DFT results

formula, symmetry, system, method, calculated band gap [eV], experiment
rhombohedral LaBO3, "R-3c, No. 167", -, r²SCAN+rVV10, 5.14, -
orthorhombic Pd2CuH3 (palladium copper hydride), "Immm, No. 71", -, DFT (r2SCAN), 0.00, -
monoclinic Cs2ZnSiTe4, "P2/c, No. 13", -, hybrid DFT (HSE06), 2.10, -
monoclinic MoCr3O8 (molybdenum chromium oxide), "P2/m, No. 10", "-2.4% strain along the [001] axis, no transverse cell relaxation", LAK, 0.00, -
Mg3ZnO4, P4/mmm, -0.8% biaxial strain in the (001) plane, DFT (r2SCAN), 3.35, -
monoclinic CsGaCr2O8 (cesium gallium chromium oxide), "C2/m, No. 12", -, DFT (r2SCAN), 2.69, -
beta-NaS, P63/mmc, +2% biaxial strain in the (0001) plane, HSE06@PBE, 2.39, -
cotunnite-type CaH2, "Pnma, No. 62", -, DFT (r2SCAN), 3.51, -
cubic Sn3N4 (tin nitride), "I-43d, No. 220", -, DFT (LDA), 0.52, "Sn3N4 (γ, spinel, Fd-3m): band gap 1.6 eV (direct, approximate)"
Ba2InNbO6, Fm-3m, -, evGW0, 5.76, -
K2SnI4, C2/m, -, hybrid DFT (HSE06), 2.53, -
cubic LiGa3 intermetallic, "Pm-3m, No. 221", -, DFT (PBEsol), 0.00, -
trigonal Sn(SeO3)2, "P-3, No. 147", -, hybrid DFT (HSE06), 4.39, -
tetragonal SrC2, "I4/mmm, No. 139", +1% [110] uniaxial strain, DFT (r2SCAN), 2.04, -
hexagonal KGe3TaO9, "P-6c2, No. 188", -, GW (G0W0 from r²SCAN), 6.56, -
hexagonal KAs4O6I, "P6/mmm, No. 191", -, HSE06@PBE, 3.51, -
perovskite CsCdF3, -, "biaxial ε∥ = +2%, (001) plane", HSE06@PBE, 5.13, -
orthorhombic BaSi6N8, "Imm2, No. 44", -, hybrid DFT (HSE06), 4.52, -
SrPbTi2O6, P4/mmm, on the lattice of SrPbSn2O6, hybrid DFT (HSE06), 3.06, Pb0.5Sr0.5TiO3 (alloy): optical gap 3.55 eV (film)
tetragonal Ca3Cu2O4Cl2, "I4/mmm, No. 139", -, r²SCAN+rVV10, 0.48, "band gap 1.4 eV (single crystal, 77 K, scanning tunnelling spectroscopy)"
tetragonal Rb8(O2)Br6, "I4/mmm, No. 139", -, hybrid DFT (HSE06), 3.05, -
tetragonal TlAl2CAs, "P4mm, No. 99", "biaxial ε∥ = +1%, (001) plane", DFT (LDA), 0.00, -
AlBN2, P3m1, -2.25% uniaxial strain along [1-100], GW (G0W0 from PBE), 5.41, -
ScAuGe, P63mc, at 10 GPa, DFT (r2SCAN), 0.00, -
ScRuB2, Pnma, -, DFT (r2SCAN), 0.00, -
Cs4BiZnCl3, P3m1, -, hybrid DFT (HSE06), 0.00, -
4H-Cu, P63/mmc, -, LAK, 0.00, "Cu (phase not stated): band gap 0 eV (a metal, no gap)"
NaLi2Sb, Fm-3m, at 2.5 GPa, DFT (PBEsol), 0.71, -
tetragonal Li2MgSnTe4 (lithium magnesium tin telluride), "I-42m, No. 121", -, hybrid DFT (HSE06), 1.79, -
trigonal Pt2In3 intermetallic, "P-3m1, No. 164", -, WC, 0.00, -
trigonal Cu3SnI6 (copper tin iodide), "P312, No. 149", -, hybrid DFT (HSE06), 0.13, -
trigonal In2MoS2 (indium molybdenum sulfide), "P3m1, No. 156", -, DFT (PBEsol), 0.00, -